DFT results

compound, symmetry, experimental value, functional, result
K2V3O8 fresnoite, -, "Curie-Weiss temperature = -17 K (along c, from the ⁵¹V NMR shift, on a single crystal)", r2SCAN+U, magnetic ordering (Curie) temperature 0.82 K; mean-field transition temperature TMF 1.4 K; Curie-Weiss temperature θCW 1.4 K; magnon energy bandwidth 1.5 meV; Dsw 2.5 meV Å²; magnetic exchange stiffness (Aex) 0.00 pJ/m
Ti10Sn3Sb3, P-62m, -, DFT-r2SCAN, magnetic ordering (Curie) temperature 70 K; mean-field transition temperature TMF 101 K; Curie-Weiss temperature θCW 101 K; magnon energy bandwidth 106 meV